First-principles data

| Compound | Symmetry | Case | Method | Remark | Result | expt. |
|---|---|---|---|---|---|---|
| K₂PbSTe | P2₁/m | applied [100]–[010] shear of +1.2% | DFT (r2SCAN) | - | lowest zone-center optical phonon frequency (negative if imaginary) 35.62 1/cm; average high-frequency dielectric constant 5.010; mean long-wavelength refractive index 2.238 | - |
| La₅InS₈ | I4̄ | - | DFT (r2SCAN) | - | K/G 2.26; longitudinal elastic wave velocity (vl) 4.52 km s⁻¹; transverse acoustic velocity 2.38 km s⁻¹; average speed of sound 2.66 km s⁻¹; TD 273 K; lower limit of lattice thermal conductivity 0.61 W m-1 K-1 | - |
| PtAuSn4 | P4/mmm | - | DFT (r2SCAN) | - | per-atom electron population of the occupied Pt(5d) states 9.0; band center ε_5d − EF of occupied Pt states -3.99 eV; per-atom electron population of the occupied Au(5d) states 9.6; band center ε_5d − EF of occupied Au states -5.53 eV; per-atom electron population of the occupied Sn(5s) states 1.6; band center ε_5s − EF of occupied Sn states -7.34 eV | - |
| Sr₃Al₂O₆ | I4/mmm | temperature: 600 K | DFT (r2SCAN) | - | phonon thermal conductivity in the a direction inside one 100 nm grain 4.6 W m-1 K-1; lattice thermal conductivity along the b axis within a single 100 nm grain 4.6 W m-1 K-1; lattice thermal conductivity κL of an individual 100 nm crystallite along the c axis 2.5 W m-1 K-1 | - |
| C₁₆H₃₀CrO₄P₂ | P1̄ | - | r2SCAN+rVV10 | - | single-crystal elastic constant C11 18.3 GPa; single-crystal elastic constant C12 5.7 GPa; single-crystal elastic constant C13 10.1 GPa; single-crystal elastic constant C22 14.5 GPa; single-crystal elastic constant C23 9.6 GPa; single-crystal elastic constant C33 24.5 GPa | - |
| BaZrO₃ | Imma | point defect Ta(Zr), 1 out of 8 | DFT (PBEsol) | doubtful | net μ_spin per cell 0.117 μB; maximum atom-resolved spin moment 0.015 μB | - |
| LiCeCu₂P₂ | P3̄m1 | (112̄0) slab, thickness t = 4.0 Å | DFT (PBEsol) | - | calculated bandgap energy 0.00 eV | - |
| Y₃ScO₆ | Ia3̄ | p-type transport | HSE06 with spin–orbit coupling | The holes are so heavy that they may hop rather than move in bands, which the calculation assumes | thermoelectric power (TEP) at 900 K with doping of 1e+18 per cubic centimetre 837 uV/K; thermoelectric power (TEP) at 900 K with doping of 1e+19 per cubic centimetre 638 uV/K; thermoelectric power (TEP) at 900 K with doping of 1e+20 per cubic centimetre 440 uV/K; thermoelectric power (TEP) at 900 K with doping of 1e+21 per cubic centimetre 241 uV/K | - |
| AgIn₅Se₄S₄ | P4̄2m | - | r2SCAN+rVV10 | - | net magnetization 0.00 μB/atom | - |
| LaYC₄ | C2/m | - | DFT (r2SCAN) | - | mean Bader basin volume V_Bader of La 20.3 Å^3; mean Bader basin volume V_Bader of Y 14.0 Å^3; mean Bader basin volume V_Bader of C 14.6 Å^3 | - |
| ScAgZn₂ | F4̄3m | - | DFT (PBEsol) | - | bulk modulus 98 GPa | - |
| Bi4HgS7 | Cm | - | r2SCAN+rVV10 | - | energy above the convex hull 24 meV/atom; E_coh 3.11 eV/atom; density 6.89 g/cc; formation enthalpy with spin-orbit coupling -0.297 eV/atom | - |
| Ge₃Si₁₃ | P1 | point defect Sb(Ge), 1a (0.5, 0.82, 0.06), allowed μi giving the lowest defect ΔHf | r2SCAN with HSE06 band edges | further charges may be stable | midgap formation energy 0.68 eV | - |
| rhombohedral YOF | R-3m | Y 3d5/2 core level | hybrid DFT (HSE06) | - | binding energy with respect to the top of the valence band 153.41 eV | - |
| Sr₃Au₆Sn₂Si | P3̄m1 | - | DFT (r2SCAN) | - | absorption cross section per unit volume of a small sphere in water from 400 to 700 nm 18 μm²/μm³; absorption cross section per unit volume of a small sphere in water from 700 to 1350 nm 6.5 μm²/μm³ | - |
| stillwellite-type BaBPO₅ | - | - | mBEEF | - | formation energy per atom -3.01 eV/atom | - |
| CsAg(NO₃)₂ | C2/m | - | r2SCAN shifted to the HSE06 gap | - | static refractive index n(0) 1.66; high-frequency dielectric constant 2.76; RI at 589 nm 1.69; static electronic birefringence 0.141; Δn(589 nm) 0.154; Abbe's number 37 | - |
| Ag | - | +1.5% isotropic strain within the (111) plane | LAK | - | electronic density of states near the Fermi level (within about 0.2 eV) 0.276 states/eV per atom; mean carrier speed at the Fermi energy 14.43 10⁵ m/s; direction-averaged Drude plasma frequency 8.903 eV; free-carrier plasma energy in the ab plane 8.877 eV; Drude ħω_p (c-axis component) 8.955 eV; directionally averaged resistivity–mean free path product 9.199 10⁻¹⁶ Ω m² | unstrained Ag (Fm-3m): plasma energy 9 eV, plasma energy 9.01 eV (Drude fit by eye to infrared optical constants), plasma energy 9.1 eV (Drude model parameter) |
| Rb₂NaNbSe₄ | Fddd | - | r2SCAN+rVV10 shifted to the HSE06 gap | - | static refractive index n(0) 2.13; high-frequency dielectric constant 4.54; RI at 589 nm 2.30; static electronic birefringence 0.032; Δn(589 nm) 0.043; Abbe's number 7.3 | - |
| Fm-3m PtIn2(111) on F-43m AlSb(111)B, fit 2 | - | - | r2SCAN+rVV10 | this method failed a lab check: work of separation | work of separation 1.26 J m-2 | - |
| GaCrF₅ | C2/c | - | hybrid DFT (HSE06) | - | calculated bandgap energy 3.64 eV | - |
| Y3O3S | R-3 | - | HSE06 with spin–orbit coupling | - | S (undoped, 900 K) -600 uV/K | - |
| CaZr(SO₄)₃ | R3c | point defect V(O), Wyck. 18b, frac. coords. 0.03 0.21 0.56 | r2SCAN with HSE06 band edges | further charges may be stable | trap level Et − Ev (0/+1) 1.70 eV; donor ionization energy (0/+1) 4.20 eV | - |
| GdHO₂ | P2₁/m | - | PBEsol+SOC | - | net magnetization 1.74 μB/atom | - |
| Nb₃Rh₇ | C2/m | (100) slab, thickness t = 13.7 Å | OFR2 | doubtful: it includes the strain energy of another functional's geometry | surface energy σ 2.50 J m-2 | - |
| KBeGaAs2 | C2/m | - | hybrid DFT (HSE06) | - | calculated bandgap energy 1.49 eV | - |
| Sr2ZrNbO6 | P4/mmm | - | DFT (r2SCAN) | - | electric field gradient asymmetry η at the niobium nucleus 0.00; magnitude of CQ(Nb) 32.5 MHz; highest NQR transition frequency for Nb 5.42 MHz | - |
| BaPb3-type YAl₃ | - | - | DFT (r2SCAN) | - | bulk modulus 76 GPa | - |
| Mg₂PtPd | I4/mmm | - | PET-MAD-S 1.6 (machine-learned potential) | doubtful: it relaxed to a cell whose proportions differ from the given one's by over 8% | formation energy per atom -0.84 eV/atom | - |
| NiSiO₃ | C2/c | temperature: 600 K | r2SCAN+U | - | median mean free path of heat carriers 5.2 nm; κ-weighted median phonon speed 3.4 km s⁻¹; median relaxation time τ of the heat carriers 1.6 ps | - |
| InPO₄ | Pnma | p-type transport | r2SCAN with spin–orbit coupling | - | thermoelectric power (TEP) at 600 K with doping of 1e+18 per cubic centimetre 786 uV/K; thermoelectric power (TEP) at 600 K with doping of 1e+19 per cubic centimetre 587 uV/K; thermoelectric power (TEP) at 600 K with doping of 1e+20 per cubic centimetre 389 uV/K; thermoelectric power (TEP) at 600 K with doping of 1e+21 per cubic centimetre 192 uV/K | - |
| rhombohedral SrCN₂(011̄2) covered by rutile RuO₂(100) | - | - | r2SCAN+rVV10 with HSE06 band edges | this method failed a lab check: a barrier's change between two metals on one substrate | n-type SBH 3.00 eV; p-type SBH 1.40 eV | - |